First-principles data

Nb$_{2}$TaWC$_{4}$ [P4/mmm] (constrained to the HfTaNb$_{2}$C$_{4}$ lattice) was studied in DFT (PBE) (remark: doubtful), where its density of states within about 0.2 eV of the Fermi level equals 0.398 states/eV per atom.
Within DFT (PBEsol), elemental ruthenium (Ru) is found to have a density of states within about 0.2 eV of the Fermi level of 0.763 states/eV per atom, a mean Fermi velocity of 6.996 10⁵ m/s, a shear modulus (Hill average) of 214.8 GPa, a Young's modulus (Hill average) of 534.8 GPa, an elastic constant C11 of 627.9 GPa and an elastic constant C12 of 208.8 GPa. Measurements on it find a shear modulus of 190.9 GPa (single crystal, 295 K), a Young's modulus of 422 GPa (hcp), a C11 of 576.3 GPa and a C12 of 187.8 GPa (hcp, single crystal, 298 K).